{"compound": "Lu0.5Y0.5VO3", "space_group": "Pnma, #62", "system": "random-alloy phase", "method": "r²SCAN+U", "volume per atom [A^3/atom]": 11.1}
{"compound": "AgAl4CoRu3", "space_group": "Fmm2, #42", "system": "+1.2% (001) biaxial strain", "method": "PBEsol", "volume per atom [A^3/atom]": 13.8}
{"compound": "Al10TaW", "space_group": "P312, #149", "method": "EAM (force field)", "volume per atom [A^3/atom]": 16.9}
{"compound": "ordered In0.6Al0.4P0.8Sb0.2", "space_group": "R3m, #160", "system": "+4.5% (0001) biaxial strain", "method": "PET-OMAD-S (machine-learned potential)", "volume per atom [A^3/atom]": 26.4}
{"compound": "niobium(II) oxide", "space_group": "Pm-3m, #221", "system": "-1% uniaxial strain parallel to [111]", "method": "LDA", "volume per atom [A^3/atom]": 12.0, "experimental value": "unstrained NbO (Pm-3m): volume = 12.44 Å³/atom (diffraction)"}
{"compound": "AlFe2Pd6", "space_group": "Fmmm, #69", "method": "r2SCAN", "volume per atom [A^3/atom]": 14.3}
{"compound": "Br6Ga2Pb", "space_group": "R3, #146", "method": "HSE06+D3", "volume per atom [A^3/atom]": 35.7}
{"compound": "MoPt3", "space_group": "Pmmn, #59", "system": "-1.6% (100) biaxial strain", "method": "MEAM (force field)", "volume per atom [A^3/atom]": 14.7}